Computed values

C7H17Br2MnNO4 (P21)
functional: r2SCAN+rVV10
heat of formation: -0.53 eV/atom

Ta3Cu2Al3 (P3m1)
functional: GGA-PBEsol
heat of formation: -0.01 eV/atom

copper aluminate spinel
functional: PBE0
heat of formation: -2.44 eV/atom
expt.: formation enthalpy -1824 kJ/mol (powder, DSC of the reaction with CO)

LaO2 (I41/amd)
functional: MS1
remark: doubtful: a missing or small moment may come from starting with too little spin, or none
heat of formation: -2.58 eV/atom